Simulation summary

At the rVV10 level, hafnium tantalum tin selenide (Hf₂TaSn₂Se₁₀) [C2/m] shows a bulk modulus B of 34 GPa.
At the r²SCAN+rVV10 level, silver beryllium tin selenide (Ag₂BeSnSe₄) [I4̄] shows an electron effective mass of 0.14 mₑ.
At the r²SCAN+rVV10 level, thallium mercury telluride (Tl₂Hg₃Te₄) [C2/c] shows a distance to the convex hull of 0.0 meV per atom, an E_coh of 2.12 eV per atom, a density ρ of 8.72 g/cc and a SOC-corrected formation energy of -0.221 eV per atom.
According to HSE, HgBe3Se4 [P-43m] has a calculated band gap of 2.65 eV.
At the r²SCAN level, CdSnGeAsP [P1] (at 600 K) shows an a-axis lattice thermal conductivity of 1.7 W/mK, a LTC along the b-axis of 1.5 W/mK and a c-axis lattice thermal conductivity of 1.1 W/mK.
According to r²SCAN, WMnRhIr intermetallic [Pmmm] has a fractional change in magnetic moment per fractional change in volume of 2.13 and a bulk modulus B of 235 GPa.
As measured, unstrained Cu2ZnSnSe4 (I-4) has a band gap of 1.0 eV. According to HSE, kesterite copper zinc tin selenide (-2% [100] uniaxial strain) has a calculated band gap of 0.77 eV.
At the r²SCAN + SOC level, positive charge carriers (holes) in zirconium titanium nickel arsenide (ZrTi₂Ni₄As₄) [Pm] (remark: The undoped crystal's own electrons and holes change the coefficient by 10 μV/K or more up to 10²¹ per cm³ at 300 K, up to 10²¹ at 600 K and up to 10²¹ at 900 K, and the second set's often at heavier doping and lower temperature too. Those values, of which some even have their sign reversed, hang on the overlap, and on giving electrons and holes the same relaxation time. r2SCAN can close a real gap. HSE06 gives these bands no gap) shows a (PF/τ)_max (300 K) of 1.7 ×10¹⁰ W/(m K² s), a (PF/τ)_max (600 K) of 1.5 ×10¹⁰ W/(m K² s) and a (PF/τ)_max (900 K) of 0.60 ×10¹⁰ W/(m K² s).
At the r²SCAN+rVV10 level, Ba2CeGaS5 [Cmc21] shows an effective electron mass in the a direction of 0.26 mₑ, an electron effective mass me* along the c direction of 0.86 mₑ and an electron effective mass along b of 2.8 mₑ.
At the r²SCAN+rVV10 with HSE06 band edges level, an O atom occupying an As lattice site in Ca₈AsP₃I₄ [R3̄m] (growth conditions most conducive to defect formation) (remark: further charges may be stable) shows a defect formation energy of the +1 charge state for EF at the valence band edge of -0.35 eV and a defect formation energy of the 0 charge state for EF at the valence band edge of 1.80 eV.
According to r²SCAN, Sc5ZnIn3 [P63/mcm] has a net magnetic moment μ of 0.00 μB per atom.
According to HSE, the neutral Al vacancy in L21 NbCo₂Al (32-atom supercell, referenced to the pure elements) (remark: doubtful: it includes the strain energy of another functional's geometry) has a formation enthalpy of 5.29 eV.
According to the RPA on formation and cohesion (on r²SCAN's orbitals), Sr2O(CN2) [R-3m] has a cohesive energy in the random-phase approximation of 5.27 eV per atom and a compound formation energy from RPA total energies of -1.57 eV per atom.
According to r²SCAN shifted to the HSE06 gap, Cs₂Pd(N₃)₄ (cesium tetraazidopalladate(II)) [P2₁/c] has a RI (long-wavelength limit) of 1.91, an ε∞ of 3.64, a refractive index at 589 nm of 2.00, a zero-frequency electronic birefringence Δn(0) of 0.478, a birefringence Δn at 589 nm of 0.567 and a constringence of 12.
According to r²SCAN+rVV10, VSe₂ (vanadium(IV) selenide) [P2₁/m] has a mean Bader charge on vanadium atoms of 1.40 e and a mean Bader charge on selenium atoms of -0.70 e.
At the r²SCAN + SOC level, positive charge carriers (holes) in Al₄As₂O₉ [Pbam] shows a Seebeck coefficient (1e+18 cm⁻³ doping, 900 K) of 829 uV/K, a Seebeck coefficient (1e+19 cm⁻³ doping, 900 K) of 631 uV/K, a Seebeck coefficient (1e+20 cm⁻³ doping, 900 K) of 432 uV/K and a Seebeck coefficient (1e+21 cm⁻³ doping, 900 K) of 232 uV/K.
According to r²SCAN+rVV10, CaIn₂Bi₅ intermetallic [I4/mmm] has an occupied Bi 6p band center relative to the Fermi level of -2.69 eV.
According to r²SCAN with HSE06 band edges, Se on the Ga site in GaPSeS₃ [P1] has a ZPL of the conduction-band-to-defect transition (initial charge state 0) of 1.63 eV, a Franck–Condon shift for electron capture at charge 0 of 0.59 eV, an avg. phonon energy (e⁻ capture at q = 0) of 35 meV, a classical electron capture barrier ΔEb (initial charge 0) of 0.47 eV, a PL peak position for radiative electron capture by the 0 charge state of 1.05 eV and an emission bandwidth at 300 K for electron capture by a center of charge 0 of 0.44 eV.
According to r²SCAN, Zr₆FePt₂ intermetallic [Amm2] has an atomic volume of 19.6 Å^3/atom.
According to r²SCAN, Sc₅Rh₄Ir intermetallic [P4/mmm] has a C11 of 252 GPa, a C12 of 109 GPa, a C13 of 110 GPa, a C33 of 250 GPa, a C44 of 62.8 GPa and a C66 of 64.4 GPa.
At the r²SCAN level, CuPdIn intermetallic [C2/m] shows an E_f of -0.29 eV per atom.
According to r²SCAN, In8N4P2SbAs [Cm] has a calculated band gap of 0.00 eV.
According to r²SCAN+rVV10, C₈H₉N₃O₂S₂ [P1̄] has a m*h,a of 5.5 mₑ and a hole mass 8° off the ab-plane normal of 27 mₑ.
At the SCAN+rVV10 level, niobium vanadium nitride (Nb₄VN₅) [Amm2] shows a density of states N(E) averaged over approximately EF ± 0.2 eV of 0.116 states/eV per atom.
According to r²SCAN, a (010) slab of Ca₂In intermetallic [Pnma] (slab thickness = 8.0 Å) has a density of states N(E) averaged over approximately EF ± 0.2 eV of 0.883 states/eV per atom.
At the r²SCAN level, Ba2Zn2In [Cmmm] shows a mean Bader charge on barium atoms of 1.15 e, a mean Bader charge on zinc atoms of -0.60 e and a mean Bader charge on indium atoms of -1.09 e.
According to r²SCAN, Zr₆MnAg intermetallic [I4/mmm] has an orbital-resolved DOS at EF for Zr 4d (eV⁻¹ per Zr atom) of 0.89, an orbital-resolved DOS at EF for Mn 3d (eV⁻¹ per Mn atom) of 0.68 and an orbital-resolved DOS at EF for Ag 4d (eV⁻¹ per Ag atom) of 0.048.
At the MACE-MPA-0 (machine-learned potential) level, HfPdAgAl intermetallic [F4̄3m] (remark: without LO-TO splitting) shows a highest phonon wavenumber at q = 0 (without LO–TO splitting) of 217 1/cm.
At the HSE level, a Mg–Ti defect pair (Mg_In–Ti_In) in bixbyite indium sesquioxide (remark: the host may rearrange around Mg_In–Ti_In(+2); the host may rearrange around Mg_In(+1)) shows an association energy for (Mg_In-Ti_In) (q = +2) from Mg_In (q = +1) + Ti_In (q = +1) (isolated defects minus complex) of -0.04 eV.
At the r²SCAN level, SrNbO₂N (strontium niobium oxynitride) [Ima2] (remark: has imaginary modes; without LO-TO splitting) shows a highest phonon wavenumber at q = 0 (without LO–TO splitting) of 942 1/cm.
According to r²SCAN, scandium gallium telluride (Sc₄GaTe₃) [P2/c] has an elastic shear modulus of 39.0 GPa, a Young's modulus of 97.4 GPa, a Poisson ratio of 0.25, a density ρ of 5.32 g/cc, a bulk modulus B of 64.5 GPa and an elastic anisotropy (universal index) of 0.43.
According to r²SCAN, a (001) slab of rhodium titanium telluride (RhTi₂Te₄) [C2/m] has a specific surface energy of 0.27 J/m^2.